Calculated properties

KSCN in Pbcm, No. 57 / HSE06 hybrid DFT / average volume per atom: 21.9 Å3/atom; vs lab value: volume = 20.93 Å³/atom (diffraction)
LaNi3Ge2 in P63/mmc / r2SCAN meta-GGA / average volume per atom: 16.2 Å3/atom
MgHgSe2 in P-4m2, No. 115, +2.4% biaxial strain in the (001) plane / WC / average volume per atom: 27.8 Å3/atom
pyrite-type GeO2 / DFT (PBEsol) / average volume per atom: 8.7 Å3/atom; vs lab value: GeO2 (P42/mnm): volume = 9.21 Å³/atom (diffraction)
HfTiN2S in I4mm, No. 107, -0.5% biaxial strain in the (001) plane / MS0 / average volume per atom: 18.2 Å3/atom
Sc2NiS in Cmcm / r2SCAN meta-GGA / average volume per atom: 17.2 Å3/atom
NiIrTe4 in P2/m / r2SCAN+rVV10 / average volume per atom: 23.7 Å3/atom
orthorhombic CsH2AsO4 / DFT (PBEsol) / average volume per atom: 15.6 Å3/atom; vs lab value: volume = 15.72 Å³/atom (diffraction)
BaAg2Ge2 in I4/mmm / rev-vdW-DF2 / average volume per atom: 23.7 Å3/atom; vs lab value: volume = 22.42 Å³/atom (diffraction)
Zr2AlC MAX phase in P63/mmc / r2SCAN meta-GGA / average volume per atom: 17.4 Å3/atom
Sr2CaOsO6 in P21/c, No. 14 / r2SCAN meta-GGA / average volume per atom: 13.7 Å3/atom
CrO2Cl2 in P21, No. 4 / r2SCAN+rVV10 / average volume per atom: 20.5 Å3/atom